Calculated properties

monoclinic Cu2SiS3; HSEsol; theoretical least direct gap: 2.57 eV; density: 4.04 g/cm³; energy above competing phases: -38 meV/atom; vs experimental value: band gap 2.56 eV (powder), density 3.9 g/cm³ (monoclinic, low-temperature modification, experimental density)
KCaBi (Pnma), nonmagnetic calculation; r2SCAN; theoretical least direct gap: 1.44 eV
OsPdAs4 (Pc); r2SCAN+rVV10; theoretical least direct gap: 0.29 eV
LuBiO3 (R-3); r2SCANh; theoretical least direct gap: 4.35 eV; density: 8.31 g/cm³
CuScTe2 (P3m1); HSE06; theoretical least direct gap: 1.50 eV
RbLuW2O8 (C2/c); r2SCANh; theoretical least direct gap: 4.86 eV; theoretical band gap with spin-orbit coupling: 4.83 eV; density: 8.04 g/cm³; energy above competing phases: -35 meV/atom
SrGa2Te4 (I422); HSE06; theoretical least direct gap: 1.35 eV; density: 5.25 g/cm³; energy above competing phases: 14 meV/atom; vs experimental value: SrGa2Te4 (I4/mcm): band gap 0.93 eV (powder, 295 K, diffuse reflectance)
Ac2MnVO6 (C2/m); r2SCAN+U; theoretical least direct gap: 0.96 eV
TiSn6F16 (C2/c); HSE06; theoretical least direct gap: 3.55 eV
YCuS2 (Pnma); HSE06; theoretical least direct gap: 2.75 eV
Cs2SnP2 (Ibam); r2SCAN+rVV10; theoretical least direct gap: 1.94 eV
RbBiF4 (P21/m); r2SCAN; theoretical least direct gap: 5.59 eV